AgIn4AlSe8 [P-42m] was studied in DFT-r2SCAN, where its ordinary refractive index equals 2.632 and its refractive index for polarisation parallel to the c-axis equals 2.620.
BaSi6ON8 [Imm2] was studied in DFT-r2SCAN, where its refractive index for polarisation parallel to the a-axis equals 1.986, its refractive index for light polarized along the b axis equals 1.992 and its refractive index for polarisation parallel to the c-axis equals 2.001.
lead(II) oxide (PbO) [Pmn2_1] was studied in DFT-r2SCAN, where its refractive index for polarisation parallel to the a-axis equals 2.674, its refractive index for light polarized along the b axis equals 2.437 and its refractive index for polarisation parallel to the c-axis equals 2.607. In experiments on PbO (P4/nmm), the refractive index is 2.665 (at 671 nm, in the basal plane). In experiments on PbO (litharge, P4/nmm), the refractive index is 2.535 (at 671 nm, along c, lithium line).
LiTlHPO3 [C2] was studied in r2SCAN and r2SCAN+rVV10, where its refractive index for light polarized along the b axis equals 1.810, its n for E ∥ (θ = 64° from z, φ = 0° from x) equals 1.829 and its n for E ∥ (θ = 26° from z, φ = 180° from x) equals 1.858.